CrH₂ (I4/mmm) by r²SCAN => S_vib(50 K) 1.5 J/(mol K), S_vib(100 K) 7.5 J/(mol K), S_vib(200 K) 20.7 J/(mol K), S_vib(298 K) 31.5 J/(mol K), S_vib(600 K) 61.8 J/(mol K), S_vib(1000 K) 93.3 J/(mol K)
Ta3CoN (P-1) by r²SCAN => E_hull 57 meV/atom, cohesive energy 7.35 eV per atom, N(EF) 0.67 per eV per atom, bare Sommerfeld coefficient 7.90 mJ/(mol K²), crystal density 15.04 g/cm³, formation energy with SOC -0.675 eV per atom
LaCo2F7 (P21) by PET-OMat, harmonic, at constant volume, on a structure that the potential relaxed and DFT didn't => lattice specific heat Cv at 298 K (harmonic phonons, ML potential) 221 J/(mol K)
Ag₂PdIrBa₆ (R3) by r²SCAN => E_hull 74 meV/atom, cohesive energy 3.17 eV per atom, N(EF) 0.74 per eV per atom, bare Sommerfeld coefficient 17.3 mJ/(mol K²), crystal density 5.25 g/cm³, formation energy with SOC -0.232 eV per atom
Ru₂SrBP (I4mm) by r²SCAN => E_hull 0.0 meV/atom, cohesive energy 5.53 eV per atom, N(EF) 0.22 per eV per atom, bare Sommerfeld coefficient 2.55 mJ/(mol K²), crystal density 6.34 g/cm³
ZrNbSb (I4/mmm) by r²SCAN => E_hull 0.0 meV/atom, cohesive energy 5.52 eV per atom, N(EF) 0.58 per eV per atom, bare Sommerfeld coefficient 4.08 mJ/(mol K²), crystal density 7.99 g/cm³, formation energy with SOC -0.627 eV per atom
Co₃NiBaO₈ (R-3m) by r²SCAN+U => constant-volume heat capacity at 50 K 30 J/(mol K), constant-volume heat capacity at 100 K 72 J/(mol K), constant-volume heat capacity at 200 K 169 J/(mol K), constant-volume heat capacity at 298 K 231 J/(mol K), constant-volume heat capacity at 600 K 296 J/(mol K), constant-volume heat capacity at 1000 K 313 J/(mol K)
NpCsS₃ (Pm-3m) by r²SCAN+rVV10 => E_hull 76 meV/atom, cohesive energy 4.52 eV per atom, N(EF) 0.49 per eV per atom, bare Sommerfeld coefficient 5.75 mJ/(mol K²), crystal density 5.47 g/cm³, formation energy with SOC -1.549 eV per atom
RhCeSi₂ (Cmcm) by r²SCAN => E_hull 14 meV/atom, cohesive energy 5.66 eV per atom, N(EF) 0.91 per eV per atom, bare Sommerfeld coefficient 8.56 mJ/(mol K²), crystal density 6.71 g/cm³ [expt.: Sommerfeld coefficient 86 mJ/(mol K²) (below about 12 K, from the heat capacity, on a polycrystal)]
RhLa₃Si₃ (C2/m) by r²SCAN => E_hull 47 meV/atom, cohesive energy 5.33 eV per atom, N(EF) 0.45 per eV per atom, bare Sommerfeld coefficient 7.42 mJ/(mol K²), crystal density 6.04 g/cm³
double perovskite OsNiBa₂O₆ by r²SCAN+U => E_hull 0.0 meV/atom, N(EF) 0.60 per eV per atom, bare Sommerfeld coefficient 14.1 mJ/(mol K²), crystal density 7.88 g/cm³, formation energy with SOC -2.156 eV per atom
Pd₂YEu (Amm2) by r²SCAN => E_hull 26 meV/atom, cohesive energy 4.41 eV per atom, N(EF) 0.68 per eV per atom, bare Sommerfeld coefficient 6.44 mJ/(mol K²), crystal density 8.02 g/cm³
TaMn2Ga (P4/mmm), +2.4% biaxial strain in the (001) plane by PBEsol+DMFT => γ 37.652 mJ/(mol K²)
Pd5Ge (R32) by PBEsol+DMFT => γ 7.386 mJ/(mol K²)
AlFeGe (Pnma) by PBEsol+DMFT => γ 33.12 mJ/(mol K²)
GaSc (P4/mmm) by r²SCAN => E_hull 48 meV/atom, cohesive energy 4.07 eV per atom, N(EF) 0.53 per eV per atom, bare Sommerfeld coefficient 2.48 mJ/(mol K²), crystal density 5.12 g/cm³
Ga₂WNb₂Ta (P4mm), 1 + 1 superlattice by PBEsol+DMFT => γ 9.534 mJ/(mol K²)
In₂RhCa (Cmcm) by PBEsol+DMFT => γ 4.928 mJ/(mol K²)
Cu2NiSiS4 (Fmm2) by r²SCAN => constant-volume heat capacity at 50 K 42.4 J/(mol K), constant-volume heat capacity at 100 K 94.4 J/(mol K), constant-volume heat capacity at 200 K 152.0 J/(mol K), constant-volume heat capacity at 298 K 174.4 J/(mol K), constant-volume heat capacity at 600 K 192.8 J/(mol K), constant-volume heat capacity at 1000 K 196.8 J/(mol K)
VMnTe₄ (P2/m) by r²SCAN+rVV10 => E_hull 40 meV/atom, cohesive energy 3.51 eV per atom, N(EF) 0.37 per eV per atom, bare Sommerfeld coefficient 5.28 mJ/(mol K²), crystal density 6.50 g/cm³, formation energy with SOC -0.440 eV per atom
CaSi₂ (I4₁/amd) by r²SCAN => E_hull 24 meV/atom, cohesive energy 4.21 eV per atom, N(EF) 0.25 per eV per atom, bare Sommerfeld coefficient 1.77 mJ/(mol K²), crystal density 2.61 g/cm³ [expt.: density 2.58 g/cm³ (α-ThSi2 type, high-pressure high-temperature synthesised form, X-ray diffraction)]
Fe2SnSi (Immm) by PBEsol+DMFT => γ 6.976 mJ/(mol K²)
non-crystalline SnO₂/HfO₂-doped ZnO (12 mol% SnO₂ and 8 mol% HfO₂) by r²SCAN+rVV10 (remark: a learned potential made the glass) => vibrational entropy S_vib at 300 K 2.74 k_B per atom, ZPE 60.0 meV/atom
La2PtSe (P63/mmc) by r²SCAN+rVV10 => E_hull 92 meV/atom, cohesive energy 5.98 eV per atom, N(EF) 0.29 per eV per atom, bare Sommerfeld coefficient 2.72 mJ/(mol K²), crystal density 8.06 g/cm³, formation energy with SOC -1.650 eV per atom